1. IrY₈ [P-3m1]: DFT-r2SCAN mean atomic volume 32.2 Å^3/atom
2. Ti4Cr4CN3 [I4mm]: MACE-MPA-0 (machine-learned potential) mean atomic volume 10.5 Å^3/atom
3. W₂VTiN₂ [Imm2]: r2SCAN+SOC mean atomic volume 11.5 Å^3/atom
4. AlAu₅ [Cmmm]: DFT-HSE06 mean atomic volume 17.1 Å^3/atom
5. Bi₂CdSn₂ [I4/mmm]: DFT (LDA) mean atomic volume 28.8 Å^3/atom
6. Ge5S4Te [R-3m]: DFT-r2SCAN mean atomic volume 21.0 Å^3/atom
7. InHg₂TlBr₈ [P-1]: r2SCAN+rVV10 mean atomic volume 32.3 Å^3/atom
8. CSe2 [P-3m1]: r2SCAN+rVV10 mean atomic volume 16.8 Å^3/atom
9. Al₂In₂NP₃ [Amm2], (001) in-plane biaxial strain of -3%: PBEsol+D3(BJ) mean atomic volume 19.1 Å^3/atom
10. RbKSnSe3 [P-1]: r2SCAN+rVV10 mean atomic volume 34.1 Å^3/atom
11. CaMg5ZnCu [C2/c]: DFT-PBEsol mean atomic volume 21.7 Å^3/atom
12. PtLa₇Cl₁₂ [R-3]: r2SCAN+rVV10 mean atomic volume 31.9 Å^3/atom
13. Ti2Co3Pt3 [Pmmm]: DFT-r2SCAN mean atomic volume 13.4 Å^3/atom
14. Ti₄MgCaO₁₀ [Amm2], uniaxial strain ε = -1% along [001]: r2SCAN+D3(BJ) mean atomic volume 13.6 Å^3/atom
15. Al₂Co₃W [P4/mmm], (001) in-plane biaxial strain of +1.5%: EAM (force field) (remark: doubtful: it relaxed to a cell whose proportions differ from the given one's by over 8%) mean atomic volume 13.9 Å^3/atom
16. CuPtZr₄ [I422], (100) in-plane biaxial strain of +2%: DFT-PBEsol mean atomic volume 19.3 Å^3/atom
17. RhBaAs₂ [R-3m]: DFT-r2SCAN mean atomic volume 22.8 Å^3/atom
18. NiInNa₂F₈ [P2/m]: rev-vdW-DF2 mean atomic volume 13.4 Å^3/atom
19. Cu₂RhMg [P4/mmm]: WC mean atomic volume 13.1 Å^3/atom
20. AuCd-type PtNb: HISS+SOC mean atomic volume 15.9 Å^3/atom
21. Ba2RhCu [R3m]: r2SCAN+rVV10 mean atomic volume 34.5 Å^3/atom
22. LiAlSe2 [I4/mcm]: PET-OMAD-S (machine-learned potential) mean atomic volume 20.4 Å^3/atom
23. MoMg6 [Fm-3m]: DFT-PBEsol mean atomic volume 21.7 Å^3/atom
24. Hg₂Cd₃S₃Te₂ [I-4m2], uniaxial strain ε = -1.2% along [001]: DFT-r2SCAN mean atomic volume 29.3 Å^3/atom
25. Al₄NiRhRu₂ [Pmm2]: vdW-DF2 mean atomic volume 13.9 Å^3/atom
26. Fe₃Pt₂Mn₃ [R-3m]: DFT-PBEsol (remark: not the ground state) mean atomic volume 12.6 Å^3/atom
27. Mg2Pd2Al [Immm], +1% uniaxial strain along [001]: DFT-HSE06 mean atomic volume 17.6 Å^3/atom
28. α-aluminum oxide [R-3c]: DFT-PBEsol mean atomic volume 8.6 Å^3/atom; vs experiment: volume = 8.50 Å³/atom (diffraction)
29. Cu₂WTa [Pm]: DFT-PBEsol mean atomic volume 14.0 Å^3/atom
30. CuTlTeSe₃ [Cmcm]: r2SCAN+rVV10 mean atomic volume 24.5 Å^3/atom
31. ZnPtPd [Cmmm]: DFT-r2SCAN mean atomic volume 14.3 Å^3/atom
32. AuCuNi₄ [P-3m1], periodic 2/2 multilayer: SevenNet-l3i5 (machine-learned potential) mean atomic volume 12.5 Å^3/atom